Computed values

Crystal & Space group & Theory & Result & measured \\
\hline
Pb4AuNa3 & No. 111 & r²SCAN+rVV10 & calculated E_gap 0.00 eV & - \\
V3La2Na2O10 & No. 139 & r²SCAN+U & density 5.21 g/cm^3; energy above the convex hull of competing phases 21 meV atom⁻¹ & - \\
Pb2MgGd2 & No. 127 & r2SCAN & mean atomic volume 28.2 Å3/atom & - \\
3R-ScCuO2 & - & PBEsol & mean atomic volume 12.6 Å3/atom & volume = 12.75 Å³/atom (diffraction) \\